DFT results

HSE06+SOC run on monoclinic In3AsSe3 [Cm], hole carriers finished: Seebeck coefficient at 300 K and a carrier concentration of 1e+18 cm⁻³ = 587 uV/K, Seebeck coefficient at 300 K and a carrier concentration of 1e+19 cm⁻³ = 389 uV/K, Seebeck coefficient at 300 K and a carrier concentration of 1e+20 cm⁻³ = 194 uV/K, Seebeck coefficient at 300 K and a carrier concentration of 1e+21 cm⁻³ = 28 uV/K
r2SCAN+SOC run on trigonal BiTeAt [P3m1] finished: valence-band spin splitting Δv = 190 meV, magnitude of the conduction-band spin splitting = 440 meV, conduction-band spin-splitting constant α = 3.9 eV Å
DFT-PBEsol run on tetragonal Fe3CoPt4 [P4/mmm] finished: average DOS within approximately ±0.2 eV of the Fermi level = 0.785 states/eV per atom, spin polarization around the Fermi energy = -47.22 %, max. atomic spin moment ms = 2.840 μ_B
r2SCAN+SOC run on Mn2CoGe [P4/mmm] finished: total spin magnetisation (μ₀M_spin) = 1.95 T [measured: Mn2CoGe (F-43m): saturation moment per atom = 0.7475 μB (polycrystal, 5 K, SQUID)]